Experiment gives SrPbO3 (Pnma) a formation enthalpy of -949.4 kJ/mol (powder, 298.15 K, isoperibol solution calorimetry in 6M HCl). With r2SCAN+rVV10, corrected for spin-orbit coupling, we obtain for orthorhombic SrPbO3 (Pnma) a formation enthalpy of -1.95 eV atom⁻¹.

With r2SCAN meta-GGA, we obtain for LiYbP4O12 (C2/c) a formation enthalpy of -2.59 eV atom⁻¹.

With WC, we obtain for rubidium lithium chromium oxide (RbLiCrO₄) (P31c) (remark: doubtful: it includes the strain energy of another functional's geometry) a formation enthalpy of -2.07 eV atom⁻¹.

Calculations on calcium arsenide (CaAs₂) (P2₁/m) with DFT (PBEsol) yield a formation enthalpy of -0.75 eV atom⁻¹.

With DFT (PBEsol), we obtain for intermetallic Fe₂Mn₂Al (R3̄m) a formation enthalpy of -0.09 eV atom⁻¹.

Calculations on intermetallic HfIn₂Al (I4̄m2) with HSE06 hybrid DFT yield a formation enthalpy of -0.19 eV atom⁻¹.

Calculations on ZrNi4S4 (I-42m) with AM05 yield a formation enthalpy of -0.48 eV atom⁻¹.

With r2SCAN+rVV10, we obtain for CsNbCl6 (C2/c) a formation enthalpy of -1.86 eV atom⁻¹.

Calculations on intermetallic Li₆RhIn (Amm2) with r2SCAN meta-GGA yield a formation enthalpy of -0.17 eV atom⁻¹.

With HSE06 hybrid DFT, we obtain for bismuth indium nitride (Bi₆In₂N) (Fm3̄m) (remark: doubtful: it includes the strain energy of another functional's geometry) a formation enthalpy of 0.45 eV atom⁻¹.

With r2SCAN meta-GGA, we obtain for Mg8Au2In (Imm2) a formation enthalpy of -0.30 eV atom⁻¹.

Calculations on terbium manganese iodide (Tb₇MnI₁₂) (R3̄) with r2SCAN+rVV10 yield a formation enthalpy of -1.35 eV atom⁻¹.

With HSE06 hybrid DFT, we obtain for GaGeSb (R-3m) a formation enthalpy of -0.07 eV atom⁻¹.

Calculations on lithium magnesium mercury nitride (Li₂MgHgN₂) (R3m) with DFT (PBEsol) yield a formation enthalpy of -0.22 eV atom⁻¹.

Calculations on intermetallic Co₃Ga₂Al (P4/mmm) with r2SCAN meta-GGA yield a formation enthalpy of -0.31 eV atom⁻¹.

With r2SCAN+U, we obtain for rubidium yttrium plutonium oxide (Rb₂YPuO₆) (Fm3̄m) a formation enthalpy of -2.70 eV atom⁻¹.

Experimentally, Nb5Si3 (I4/mcm) has a formation enthalpy of -516 kJ/mol, or -0.669 eV per atom (at 298 K). With r2SCAN meta-GGA, we obtain for hexagonal Nb₅Si₃ a formation enthalpy of -0.63 eV atom⁻¹.

Measurements on NiP3 (Im-3) find a formation enthalpy of -48 kcal/mol (298 K). Calculations on skutterudite NiP₃ with r2SCAN meta-GGA yield a formation enthalpy of -0.33 eV atom⁻¹.

Calculations on intermetallic AlYGaSn (Pmmm) with HSE06 hybrid DFT (remark: doubtful: it includes the strain energy of another functional's geometry) yield a formation enthalpy of -0.49 eV atom⁻¹.

With r2SCAN+rVV10, we obtain for Rb3Cr2PuSe6 (C2/m) a formation enthalpy of -1.30 eV atom⁻¹.

With mBEEF, we obtain for iridium palladium silicide (IrPdSi₂) (P2₁/m) a formation enthalpy of -0.65 eV atom⁻¹.

Calculations on MnSrSO₆ (P312) with r2SCAN meta-GGA yield a formation enthalpy of -1.94 eV atom⁻¹.

With r2SCAN+rVV10, we obtain for La₃CNCl₂ (R3m) a formation enthalpy of -1.63 eV atom⁻¹.

With HSE06 hybrid DFT, we obtain for intermetallic RuPtAl₂ (P4/mmm) (remark: doubtful: it includes the strain energy of another functional's geometry) a formation enthalpy of -1.16 eV atom⁻¹.

Calculations on intermetallic Sc₃IrAg₂ (Cmmm) with r2SCAN meta-GGA yield a formation enthalpy of -0.57 eV atom⁻¹.

With r2SCAN+rVV10, we obtain for barium calcium cadmium sulfide (BaCa₂CdS₄) (Cmcm) a formation enthalpy of -2.00 eV atom⁻¹.

Calculations on SiTeSe (C2/m) with r2SCAN+rVV10 yield a formation enthalpy of -0.26 eV atom⁻¹.

Calculations on sodium beryllium tin arsenide (Na₂BeSnAs₂) (P3m1) with r2SCAN meta-GGA yield a formation enthalpy of -0.45 eV atom⁻¹.

Calculations on intermetallic Ag₂Pt (P3̄m1) with DFT-LDA yield a formation enthalpy of -0.04 eV atom⁻¹.

Experimentally, ZrMn2 (P63/mmc) has a formation enthalpy of -74.1 kJ/mol, or -0.256 eV/atom (powder, high-temperature direct synthesis calorimetry). With r2SCAN meta-GGA, we obtain for intermetallic ZrMn₂ (P6₃/mmc) a formation enthalpy of -0.17 eV atom⁻¹.

Measurements on KrF2 (solid) find a formation enthalpy of 15.5 kJ/mol (298 K). Calculations on beta-KrF2 (P42/mnm) with r2SCAN+rVV10 yield a formation enthalpy of -0.14 eV atom⁻¹.

Calculations on strontium gallium aluminum sulfide (SrGaAlS₄) (P4/nbm) with r2SCAN meta-GGA yield a formation enthalpy of -1.52 eV atom⁻¹.